First-principles data

Calculations on CaAlSn (Pnma) with r2SCAN yield an ω$_{p}$ of 3.89 eV, a v$_{F}$,rms of 6.28 ×10⁵ m/s, a product of electrical resistivity ρ and carrier mean free path λ of 21.9 ×10⁻¹⁶ Ω m², a plasma frequency along the direction where it is lowest of 3.03 eV, a max. plasma freq. of 4.51 eV and a ρλ product along the best axis of 17.6 ×10⁻¹⁶ Ω m².
With r2SCAN, we obtain for SrCeS2F (P4/nmm) a magnetic moment per atom of 0.00 μB per atom.
With r²SCAN+rVV10, we obtain for Cs$_{3}$Ca$_{2}$PaSe$_{6}$ (C2/m) a minimum protactinium–selenium bond distance d$_{min}$ of 2.79 Å, a minimum calcium–selenium bond distance d$_{min}$ of 2.97 Å and a minimum cesium–selenium bond distance d$_{min}$ of 3.54 Å.
Calculations on In$_{3}$AlSbAs$_{3}$ (Pmm2) (at 2 gigapascals) with PET-OMat-S (machine-learned potential) yield a cell volume per atom of 28.6 A^3/atom.
With PBEsol, we obtain for the (100) surface of ScAsS (P4/nmm) (9.1 Å film) an E$_{surf}$ of 1.05 J/m².
Calculations on Mg$_{Ag}$ in Ag$_{2}$MgGeO$_{4}$ (I$\bar{4}$) (Wyckoff position 2a at (0, 0, 0), chemical potentials set by the host's decomposition phases) with r²SCAN with HSE06 band edges (remark: further charges may be stable) yield an E$_{f}$(q = 0, E$_{F}$ = E$_{VBM}$) of 1.39 eV.
With HSE06, we obtain for Co$_{2}$TaSi$_{2}$ (I4/mmm) a lowest zone-centre optic mode frequency (negative when imaginary) of 128.8 1/cm.
Calculations on Sc4RuGa3 (Pmm2) with r2SCAN yield an Im ε$_{inter}$ at ħω = 3 eV of 13 and an Im ε$_{inter}$ at ħω = 5 eV of 8.9.
Calculations on BaLa$_{2}$WO$_{7}$ (P2$_{1}$/c) (at 300 kelvin) with r2SCAN yield an a-axis κ$_{ph}$ within one 100 nm crystallite of 1.6 W m⁻¹ K⁻¹, a lattice thermal conductivity along the b axis within a single 100 nm grain of 1.8 W m⁻¹ K⁻¹ and a c-axis κ$_{ph}$ within one 100 nm crystallite of 1.8 W m⁻¹ K⁻¹.
With r²SCAN+U, we obtain for Ca$_{3}$Mo$_{2}$O$_{7}$ (Cc) (at 300 kelvin) a phonon frequency below which 50% of the heat is carried for a grain size of 100 nm of 84 1/cm and a phonon frequency below which 90% of the heat is carried for a grain size of 100 nm of 231 1/cm.
With r²SCAN+rVV10, we obtain for zircon-type HfSiO$_{4}$(101) grown on cubic C(100) a shortest interatomic distance across the interface of 1.43 Å and an interface dipole of -2.34 eV.
Calculations on the MgAl$_{2}$O$_{4}$(001)/Li(110) interface with r²SCAN+rVV10 (remark: this method failed its lab check) yield a separation work of 0.75 J/m² and a work of adhesion (capped at twice the metal surface energy) of 0.75 J/m².
With r²SCAN+rVV10, we obtain for TlHgSbTe$_{3}$ (Cmc2$_{1}$) a main component V$_{zz}$ of the EFG tensor at Tl of 3.15 ×10²¹ V/m², a main component V$_{zz}$ of the EFG tensor at Sb of -2.18 ×10²¹ V/m², a η$_{Q}$(Sb) of 0.95, an absolute value of the nuclear quadrupole coupling constant of antimony of 28.6 MHz and a highest nuclear quadrupole resonance frequency of antimony of 7.62 MHz.
Calculations on C$_{10}$H$_{6}$O$_{6}$ (C2/c) with PET-OMAD-S+D3(BJ) (machine-learned potential) yield a cell volume per atom of 9.8 A^3/atom. In the lab, it shows a volume of 10.47 Å³/atom (296 K, diffraction).
Calculations on MgCoF$_{4}$ (I4$_{1}$md) with r²SCAN+U yield a u$_{rms}$ of Mg along c at 298 K of 0.073 Å, a u$_{rms}$,⊥c(Mg, 298 K) of 0.083 Å, a u$_{rms}$ of Co along c at 298 K of 0.069 Å, a u$_{rms}$,⊥c(Co, 298 K) of 0.081 Å, a u$_{rms}$ of F along c at 298 K of 0.086 Å and a u$_{rms}$,⊥c(F, 298 K) of 0.105 Å.
Calculations on Tl2TbErSe4 (P2/m) with r²SCAN+rVV10 (remark: 4f levels left out) yield a formation energy relative to the convex hull of 1 meV/atom, a crystallographic density D$_{x}$ of 7.71 g/cc and an energy of formation including the spin-orbit interaction of -1.570 eV/atom.